When CuInSe2 (I-42d) is measured, the bulk modulus is 72 GPa (X-ray diffraction in a diamond anvil cell). When chalcopyrite CuInSe2 [I-42d] is calculated with r2SCAN, the incompressibility is 61 GPa.

We ran r²SCAN+U on MgCo3FeO8 [C2/m] and found that its incompressibility is 118 GPa.

We ran PET-OMat-S (machine-learned potential) on CdHg2ZnSTe3 [Amm2] and found that its incompressibility is 38 GPa.

We ran r²SCAN+rVV10 on AgGaS4Zn2 [I-42m] and found that its incompressibility is 78 GPa.